DFT results

SrAs(10-10) on a LaCuOS(001) substrate by r2SCAN+rVV10 -> work of separation (WoS) 1.85 J/m², shortest distance across the interface 2.33 Å, potential step due to the interface dipole -1.78 eV
Al6Ga2Ni (space group P-62m) by r²SCAN -> real part of the dielectric function at 633 nm -18, imaginary part of the dielectric constant at a wavelength of 633 nm 45
AlFeMn2O6 (space group P1) by r2SCAN+U -> dE_g/dP -9.1 meV/GPa, calculated slope of Eg versus the natural logarithm of volume 1.77 eV, calculated direct band gap deformation potential ∂Eg,dir/∂ln V 1.90 eV, fractional change in magnetic moment per fractional change in volume 0.27, B 195 GPa
SiSe2(010)/Sr3SiO5(101) heterointerface by r2SCAN+rVV10 with HSE06 band edges -> valence band offset ΔEv (positive if lower in Sr3SiO5) 0.04 eV, conduction band offset ΔEc (positive if lower in Sr3SiO5) -2.92 eV
Tm2PmK3O6 (space group C2/m) by r²SCAN -> nearest-neighbour bond length d(Tm–O) 2.27 Å, nearest-neighbour bond length d(Pm–O) 2.37 Å, nearest-neighbour bond length d(K–O) 2.72 Å
Rh2Ba2Ge (space group C2/c) by r²SCAN -> real part of the dielectric function at 633 nm 2.4, imaginary part of the dielectric constant at a wavelength of 633 nm 18
ZrSe3 (space group P2_1/m) by vdW-DF-cx -> volume 23 A^3/atom [measured: volume = 23.89 Å³/atom (diffraction)]
TiZnLa2O6 (space group P2_1/c) by r²SCAN -> shear modulus G 72.8 GPa, elastic modulus 190 GPa, Poisson's ratio (μ) 0.31, mass density 6.54 g/cm3, B 164 GPa, universal anisotropy index A^U 0.21
ZnSr2S3 (space group Pnma), Sr interstitial, optimal growth conditions for forming the defect by r2SCAN with HSE06 band edges (remark: further charges may be stable) -> formation energy with the Fermi level at midgap 3.29 eV
GaCo2Mg3 (space group Fd-3m) by r²SCAN -> magnetic moment 0.2 Bohr magnetons per atom
PaSrRb2S4 (space group P2/m) by r2SCAN+rVV10 -> volume 30 A^3/atom
NiCoSe4 (space group C2/m) by r2SCAN+rVV10 -> magnitude of the Co quadrupole coupling constant 24.4 MHz, highest zero-field quadrupole resonance frequency of the Co nuclei 5.16 MHz
NaDySe2 (space group R-3m), Mg on Dy's site, in the growth that favours it most by r2SCAN+rVV10 with HSE06 band edges (remark: further charges may be stable) -> E_f(q = 0, EF = E_VBM) 0.81 eV, E_f(q = -1, EF = E_VBM) 1.11 eV
Ta3Si2N6 (space group R-3m) by r2SCAN+D4 -> magnetic moment 0.0 Bohr magnetons per atom
In3PdY (space group Pnma) by r²SCAN -> Y-site Vzz 3.89 ×10²¹ V/m², electric field gradient asymmetry η at the yttrium nucleus 0.38, Pd-site Vzz 1.73 ×10²¹ V/m², electric field gradient asymmetry η at the palladium nucleus 0.59, magnitude of the Pd quadrupole coupling constant 27.6 MHz, highest zero-field quadrupole resonance frequency of the Pd nuclei 7.82 MHz
ScGeNbO6 (space group P42nm) by r²SCAN (remark: signs depend on the cell's orientation) -> bare electronic contribution to r33 1.06 pm/V, bare electronic contribution to r13 0.36 pm/V, bare electronic contribution to r51 0.33 pm/V
Ca2IrCuGa (space group Imm2) by r²SCAN -> real part of the dielectric function at 633 nm 0.80, imaginary part of the dielectric constant at a wavelength of 633 nm 11
PuCu2Br8 (space group C2/m) by r2SCAN+U+rVV10 -> saturation magnetic polarisation Js 0.14 T
AcTlF4 (space group I4_1/amd) by r²SCAN -> energy above the convex hull 61 meV atom⁻¹, crystal binding energy relative to isolated atoms 5.14 eV per atom, mass density 7.20 g/cm3, DFT+SOC formation energy -3.581 eV per atom
TiZrS4, nanosheet by r²SCAN -> EA 5.7 eV
Pt2PdRh (space group R-3m) by r²SCAN -> number of 4d electrons per rhodium atom in filled states 8.1, normalized first moment of the occupied Rh 4d projected density of states about EF -2.82 eV, number of 4d electrons per palladium atom in filled states 9.3, normalized first moment of the occupied Pd 4d projected density of states about EF -2.68 eV, number of 5d electrons per platinum atom in filled states 8.9, normalized first moment of the occupied Pt 5d projected density of states about EF -3.51 eV
Al3Au4La2Ge (space group P-4m2) by r²SCAN -> bulk resistivity times mean free path along the axis where the product is largest 26.6 ×10⁻¹⁶ Ω m²
PuOF (space group P4/nmm) by HSE06 -> calculated band-gap energy 3.0 eV
Mn3Co3Ge2Te4 (space group P-6m2) by r²SCAN (remark: the magnetic order is undecided) -> magnetic moment 1.2 Bohr magnetons per atom